Computed values

At the PET-OMAD-S (machine-learned potential) level, cubic Ca3PbTe4 (space group Pm-3m, #221) shows a VRH shear modulus G of 23.17 GPa, an E_Hill of 58.24 GPa, a maximum zone-centre vibrational frequency of the computational cell of 160.5 cm⁻¹, a mixing energy relative to CaTe and PbTe in the Fm-3m structure of 8.587 meV per atom, a polycrystalline Poisson's ratio ν (Hill average) of 0.257 and a longitudinal sound velocity vl (polycrystalline) of 3.601 km/s.
According to r2SCAN+U, orthorhombic Cr2VO6 (space group Fdd2, #43) has a net magnetization of 0.56 Bohr magnetons per atom.
At the r2SCAN+rVV10 level, Li2SeCl6 (space group P-31m) shows a density of 2.59 g/cm3, a decomposition energy ΔEd (compound minus competing phases) of 18 meV per atom and a crystal binding energy relative to isolated atoms of 2.75 eV/atom.
According to PBEsol+D3(BJ), alpha′-Ag3In (space group Pm-3m, #221) (-0.5% (001) biaxial strain) (remark: doubtful: the k-mesh, or the interpolation on it, may be too coarse) has a strain-induced change in total energy of -0.034 meV per atom and a direction-averaged in-plane stress σip (positive for tension) of 0.012 GPa.
At the a calculation of effective masses (r2SCAN on HSE06's structure, without spin-orbit coupling) level, tetragonal CdGa2SiAs4 (space group I-42m, #121) shows a direction-averaged hole mass of 0.36 m₀, a conduction-band density of states effective mass of 0.06 m₀, a smallest principal value of the conduction-band effective mass tensor of 0.06 m₀, a maximum directional electron effective mass of 0.07 m₀, a splitting between the lowest and next conduction bands at the conduction band minimum of 0.87 eV and a DOS effective mass md* for holes of 0.44 m₀.
According to EAM (force field), cubic elemental sodium (Na) (space group Im-3m, #229) (pressure: 4 GPa) has a volume of 30.1 A^3/atom. In experiments on Na (Im-3m) at ambient pressure, the volume is 39.49 Å³/atom (293 K, diffraction).
At the an independent-particle absorption spectrum (r2SCAN, shifted to HSE06's gap) level, monoclinic boron disulfide (BS2) (space group P2_1/c, #14) shows a Δn at 589 nm of 0.738, a refractive index at 589 nm of 2.17 and a calculated absorption onset relative to the band gap of 0.10 eV.
According to diffusion Monte Carlo on cohesion (with LDA's fixed nodes, against r2SCAN), alpha-Zr2N2S has a DMC correction to E_coh of 0.12 eV/atom.